monoclinic ZrO₂ in #14
functional: vdW-DF3-opt2
modulus of elasticity in shear (isotropic): 89.3 GPa
isotropic Young's modulus: 228 GPa
isotropic Poisson ratio ν: 0.275
elastic tensor component C11: 292 GPa
elastic tensor component C12: 164 GPa
elastic tensor component C13: 76.1 GPa
measured: shear modulus = 96.3 GPa (monoclinic, polycrystal, 298 K), Young's modulus = 250 GPa (monoclinic), Poisson's ratio = 0.3 (monoclinic, ceramic)

NaCl-type RbI
functional: BLYP
modulus of elasticity in shear (isotropic): 4.52 GPa
isotropic Young's modulus: 11.4 GPa
isotropic Poisson ratio ν: 0.262
elastic tensor component C11: 17.6 GPa
elastic tensor component C12: 3.2 GPa
elastic tensor component C13: 3.2 GPa
measured: shear modulus = 5.02 GPa (rock salt, 300 K, Hill average of measured single-crystal constants, ultrasonic pulse), Young's modulus = 13 GPa (polycrystal, 298 K), Poisson's ratio = 0.304 (NaCl structure, polycrystal, 298 K, Voigt-Reuss-Hill average of single-crystal constants, from single-crystal elastic constants), C11 = 25.85 GPa (rock salt, single crystal), C12 = 3.82 GPa (cubic, single crystal, 300 K)

rutile MgF₂
functional: HSE06+D3
modulus of elasticity in shear (isotropic): 55.4 GPa
isotropic Young's modulus: 142 GPa
isotropic Poisson ratio ν: 0.279
elastic tensor component C11: 145 GPa
elastic tensor component C12: 97.7 GPa
elastic tensor component C13: 66.6 GPa
measured: shear modulus = 53.9 GPa, Young's modulus = 142 GPa (293 K), Poisson's ratio = 0.28 (298 K), C11 = 140.8 GPa (single crystal, 300 K), C12 = 88 GPa (single crystal), C13 = 62.9 GPa (sellaite, single crystal)

scheelite LiGdF₄
functional: B3LYP
modulus of elasticity in shear (isotropic): 33.4 GPa
isotropic Young's modulus: 87.8 GPa
isotropic Poisson ratio ν: 0.314
elastic tensor component C11: 114 GPa
elastic tensor component C12: 51.8 GPa
elastic tensor component C13: 59.3 GPa